First-principles data

Formula, Space group, Theory, Result, experiment
Li₂Al₇Si₃As₄, I-4m2, r2SCAN meta-GGA, D_calc 2.93 g/cm^3; cohesive energy of the solid 3.72 eV/atom; density of states at the Fermi level 0.151 per eV per atom, -
CrSeI, I4₁md, GGA-PBE, D_calc 5.32 g/cm^3; signed distance to the hull of all other phases (positive above) 43 meV/atom; cohesive energy of the solid 3.13 eV/atom, -
Na₃HTe, Pm-3m, r2SCAN meta-GGA, D_calc 3.12 g/cm^3; signed distance to the hull of all other phases (positive above) -8 meV/atom; cohesive energy of the solid 2.37 eV/atom, -
rock-salt VC, -, r2SCAN meta-GGA, D_calc 5.87 g/cm^3; cohesive energy of the solid 6.68 eV/atom; density of states at the Fermi level 0.537 per eV per atom, "density = 5.77 g/cm³ (face-centred cubic), cohesive energy = 6.93 eV per atom (NaCl type)"
CsSnF3, R3m, GGA-PBE, D_calc 4.25 g/cm^3; signed distance to the hull of all other phases (positive above) 31 meV/atom; cohesive energy of the solid 3.96 eV/atom, -
Li₂CuAlP₂, P-4m2, r2SCAN+rVV10, D_calc 3.02 g/cm^3; signed distance to the hull of all other phases (positive above) 51 meV/atom; cohesive energy of the solid 3.65 eV/atom, -
WCl4, Cmmm, r2SCAN meta-GGA, D_calc 4.24 g/cm^3; cohesive energy of the solid 3.60 eV/atom, "WCl4 (C2/m): density = 4.624 g/cm³, cohesive energy = 3.76 eV per atom (heats of formation)"
B2 AuLu, Pm-3m, GGA-PBEsol, D_calc 14.66 g/cm^3; mean nearest-neighbour (NN) spacing 3.013 Å; cell parameter a 3.479 Å; average Lu-site bond length (8 nearest neighbors) 3.013 Å, a = 3.495 Å (diffraction)